When N2H14SnC4Cl4 (P21/c, 50 atoms per cell, 202 K, diffraction) is measured, the unit cell volume is 583.5 Å³. When PrH3 (cubic, Fm-3m, Z = 4, 298 K) is measured, the unit cell volume is 165.1 Å³. When InSb3F18 (P-3c1, 44 atoms per cell, 200 K, diffraction) is measured, the unit cell volume is 626.9 Å³. When C14H14Cl2HgN2O (P-1, Z = 2, 293 K, diffraction) is measured, the unit cell volume is 785.3 Å³. Researchers measured GdC4O7N3H6 (P3221, 63 atoms per cell, 293 K, diffraction) and found that its unit cell volume is 631.6 Å³. Researchers measured Er (P63/mmc, 2 atoms per cell, 293 K, selected value quoted from Arblaster) and found that its unit cell volume is 61.27 Å³. Researchers measured ErCd2Cu (Cmcm, 16 atoms per cell, diffraction) and found that its unit cell volume is 338.2 Å³. When Au3LiNa2 (ordered MgZn2 type, P63/mmc, Z = 2) is measured, the unit cell volume is 229.7 Å³. Researchers measured Cu2ZnSnSe4 (I-4, Z = 2) and found that its unit cell volume is 366.5 Å³. When ZrHg (P4/mmm, 2 atoms per cell, diffraction) is measured, the unit cell volume is 41.3 Å³. When TlAg3S2 (Pbcn, Z = 4, diffraction) is measured, the unit cell volume is 504.2 Å³. When AlCu2Mn (L2_1 Heusler, Fm-3m, Z = 4) is measured, the unit cell volume is 209.3 Å³. Researchers measured Pb (fcc, Fm-3m, 4 atoms per cell) and found that its unit cell volume is 119.1 Å³. When HoN (Fm-3m, Z = 4, powder) is measured, the unit cell volume is 115.5 Å³. When CeCuIn (P-62m, Z = 3) is measured, the unit cell volume is 206.4 Å³. When Cd4Al6SO12 (I-43m, Z = 2, powder) is measured, the unit cell volume is 686.1 Å³. When Ba4BiIr3O12 (C2/m, Z = 6, 298 K, diffraction) is measured, the unit cell volume is 1808 Å³. When SiI3 (R-3, hexagonal axes, 24 atoms per cell, 173 K, diffraction) is measured, the unit cell volume is 981.7 Å³. When BiP3O9 (P21/c, Z = 4, diffraction) is measured, the unit cell volume is 679.7 Å³. When SmRh2Si2 (tetragonal ThCr2Si2-type, I4/mmm, Z = 2, powder X-ray diffraction) is measured, the unit cell volume is 165.1 Å³. When H12C5NCl (P21/c, 76 atoms per cell, 173 K, diffraction) is measured, the unit cell volume is 699.9 Å³. When CuAgS (Pmc21, Z = 4, 13 K, diffraction) is measured, the unit cell volume is 210.9 Å³. Researchers measured LiScSiO4 (Pnma, Z = 4, diffraction) and found that its unit cell volume is 299.7 Å³. When AuSe (C2/m, 16 atoms per cell, diffraction) is measured, the unit cell volume is 369.7 Å³. Researchers measured MgCO3 (magnesite, R-3c, hexagonal axes, Z = 6, 298 K, X-ray powder diffraction) and found that its unit cell volume is 279.7 Å³. When SrAlH5 (Pbcm, Z = 4, diffraction) is measured, the unit cell volume is 293.6 Å³. When GaH6CN (Pna21, Z = 12, 150 K, diffraction) is measured, the unit cell volume is 1144 Å³. Researchers measured FeAs2 (Pnnm, Z = 2, powder) and found that its unit cell volume is 91.46 Å³. When Mg2Ge (Fm-3m, 12 atoms per cell, 300 K) is measured, the unit cell volume is 259.4 Å³. When La3Pd4Ge4 (Immm, Z = 2, diffraction) is measured, the unit cell volume is 463.6 Å³. Researchers measured U3Sb4Rh3 (I-43d, 40 atoms per cell) and found that its unit cell volume is 857.6 Å³. When Bi2Se3 (paraguanajuatite, R-3m, hexagonal axes, 15 atoms per cell, synthetic) is measured, the unit cell volume is 423.4 Å³.